Simulation summary

1. CIF$_3$ (trifluoroiodomethane) in #64: r²SCAN+rVV10 self-trapped hole level depth 1.00 eV, self-trapping energy of the hole polaron 0.16 eV, hole polaron migration barrier 0.105 eV
2. Y$_4$GeO$_8$ in #62, 300 K: r2SCAN a-axis phonon thermal conductivity κ$_{ph}$ 2.6 W/m·K, κ$_L$,b 4.2 W/m·K, κ$_L$,c 3.8 W/m·K
3. Mg$_5$Ni in #12: r2SCAN V/N 19.2 Å³/atom
4. chalcopyrite zinc tin phosphide in #122, Re substitutional on Zn (Re$_{\mathrm{Zn}}$), sublattice concentration 1/8: r2SCAN length of lattice vector a 5.662 Å, c-axis lattice parameter 11.31 Å, average nearest-neighbor distance at the 4-coordinate dopant site 2.275 Å, change in average atomic volume 0.233 %
5. L12 YPd3 in Pm-3m: TM density of states within about 0.2 eV of the Fermi energy 0.553 states/eV per atom, Fermi-surface average of v$_F$ 4.159 10⁵ m/s
6. Ba$_3$Ga$_2$HfO$_8$ in #164: r2SCAN minimum gallium–oxygen bond distance d$_{min}$ 1.77 Å, minimum hafnium–oxygen bond distance d$_{min}$ 2.08 Å, minimum barium–oxygen bond distance d$_{min}$ 2.40 Å
7. V$_5$Ru$_3$ in #123, (001)-plane biaxial strain: +1.5%: rVV10 density of states within about 0.2 eV of the Fermi energy 1.187 states/eV per atom, strain energy 7.412 meV/atom, mean in-plane normal stress in the tension-positive convention 5.756 GPa
8. BaTaNbF$_6$ in #149: PBEsol G$_{VRH}$ 40.41 GPa, polycrystalline Young's modulus (Hill) 106.2 GPa, highest zone-center phonon frequency of the computed cell 504.1 cm^-1, ΔE$_{mix}$ vs. P$\bar{3}$1m BaTa$_2$F$_6$ and P$\bar{3}$1m BaNb$_2$F$_6$ -2.173 meV/atom, Hill-averaged Poisson ratio 0.315, polycrystalline longitudinal elastic wave velocity v$_l$ 4.775 km s⁻¹
9. TaNb4Ru5 in P2/m, +2.4% uniaxial strain along [001]: PET-OMat-S (machine-learned potential) strain energy 5.780 meV/atom, uniaxial stress (tension positive) 4.787 GPa
10. CsIO$_3$ (cesium iodate) in #160: r²SCAN+rVV10, corrected for spin-orbit coupling calculated minimum vertical gap between the valence and conduction bands 3.11 eV; vs measured: band gap 4.2 eV (powder)
11. glassy AlLaTiO$_x$ (Al:La:Ti = 79:16:5): r²SCAN+rVV10 (remark: a learned potential made the glass) electronic dielectric constant 3.20, total static dielectric constant 12.3
12. DyMoO$_4$Cl(1 0 0) surface in #12, terminated by O over Cl and Mo, from the bulk band edges: r2SCAN (remark: 4f levels left out) surface electron affinity 6.13 eV